{"formula": "CaH12Cl2O6 (P321, 21 atoms per cell, diffraction)", "source": "measured", "unit cell volume [Å³]": 212.4}
{"formula": "KBiO3 (KSbO3 type, Pn-3, 60 atoms per cell)", "source": "measured", "unit cell volume [Å³]": 1005}
{"formula": "GdMo2Al4 (YbMo2Al4 type, I4/mmm, 14 atoms per cell)", "source": "measured", "unit cell volume [Å³]": 245.1}
{"formula": "GaN (zincblende, F-43m, Z = 4, 298 K)", "source": "measured", "unit cell volume [Å³]": 91.12}
{"formula": "LiCaN (Pnma, 12 atoms per cell, single crystal, single-crystal diffraction)", "source": "measured", "unit cell volume [Å³]": 172.4}
{"formula": "GdAl2 (MgCu2 type, Fd-3m, Z = 8, X-ray diffraction)", "source": "measured", "unit cell volume [Å³]": 493.4}
{"formula": "AgInTe2 (I-42d, 16 atoms per cell, experiment)", "source": "measured", "unit cell volume [Å³]": 524}
{"formula": "FeGe (cubic B20, P213, Z = 4)", "source": "measured", "unit cell volume [Å³]": 103.8}
{"formula": "SrS (rock-salt, Fm-3m, 8 atoms per cell)", "source": "measured", "unit cell volume [Å³]": 218.5}
{"formula": "K2ReH9 (P-62m, Z = 3, powder, synchrotron X-ray diffraction)", "source": "measured", "unit cell volume [Å³]": 440.1}
{"formula": "Lu5Rh4Ge10 (Sc5Co4Si10 type, P4/mbm, Z = 2)", "source": "measured", "unit cell volume [Å³]": 694.8}
{"formula": "SrNi2V2O8 (I41cd, Z = 8, X-ray diffraction)", "source": "measured", "unit cell volume [Å³]": 1231}
{"formula": "K4Na2TeO6 (P21/c, Z = 2, diffraction)", "source": "measured", "unit cell volume [Å³]": 399.9}
{"formula": "Yb4Sb6Rh7 (Im-3m, Z = 2, 293 K, diffraction)", "source": "measured", "unit cell volume [Å³]": 647.8}
{"formula": "VAg2PO6 (C2/m, Z = 4, diffraction)", "source": "measured", "unit cell volume [Å³]": 493.2}
{"formula": "Mo5Si3 (hexagonal, P63/mcm, 16 atoms per cell, stabilized by carbon)", "source": "measured", "unit cell volume [Å³]": 228.6}
{"formula": "KMgF3 (cubic perovskite, Pm-3m, Z = 1)", "source": "measured", "unit cell volume [Å³]": 63.33}
{"formula": "Pa (α, body-centred tetragonal, I4/mmm, 2 atoms per cell)", "source": "measured", "unit cell volume [Å³]": 50.01}
{"formula": "UCoAs2 (P4/nmm, 8 atoms per cell, diffraction)", "source": "measured", "unit cell volume [Å³]": 143.6}
{"formula": "LaI (P63/mmc, 4 atoms per cell, diffraction)", "source": "measured", "unit cell volume [Å³]": 129.9}
{"formula": "SiS2 (Ibam, 12 atoms per cell, diffraction)", "source": "measured", "unit cell volume [Å³]": 295.7}
{"formula": "NbPO5 (P4/n, 14 atoms per cell, diffraction)", "source": "measured", "unit cell volume [Å³]": 167.6}
{"formula": "Zr (β, bcc, Im-3m, 2 atoms per cell, phase stable above 867 C)", "source": "measured", "unit cell volume [Å³]": 47.44}
{"formula": "Hf5In4Rh2 (Pbam, 22 atoms per cell, diffraction)", "source": "measured", "unit cell volume [Å³]": 437.4}
{"formula": "MgB2 (P6/mmm, 3 atoms per cell, polycrystal, from 99% crystalline boron)", "source": "measured", "unit cell volume [Å³]": 28.99}
{"formula": "NaPb (I41/acd, Z = 32, diffraction)", "source": "measured", "unit cell volume [Å³]": 1986}
{"formula": "RhSn2 (high-temperature form, CuAl2 type (C16), I4/mcm, Z = 4, X-ray diffraction)", "source": "measured", "unit cell volume [Å³]": 232.5}
{"formula": "Y(OH)3 (hexagonal, P63/m, 14 atoms per cell, X-ray diffraction)", "source": "measured", "unit cell volume [Å³]": 120.3}
{"formula": "TiCr2 (hexagonal, high-temperature form, P63/mmc, 12 atoms per cell)", "source": "measured", "unit cell volume [Å³]": 164.8}
{"formula": "LiH (fcc, Fm-3m, Z = 4, 298 K)", "source": "measured", "unit cell volume [Å³]": 68.57}
{"formula": "BaFe2P2O7F2 (Pmmn, 28 atoms per cell, diffraction)", "source": "measured", "unit cell volume [Å³]": 373.8}
{"formula": "Ce2Te4Cl2O11 (P-1, 38 atoms per cell, 100 K, diffraction)", "source": "measured", "unit cell volume [Å³]": 693.2}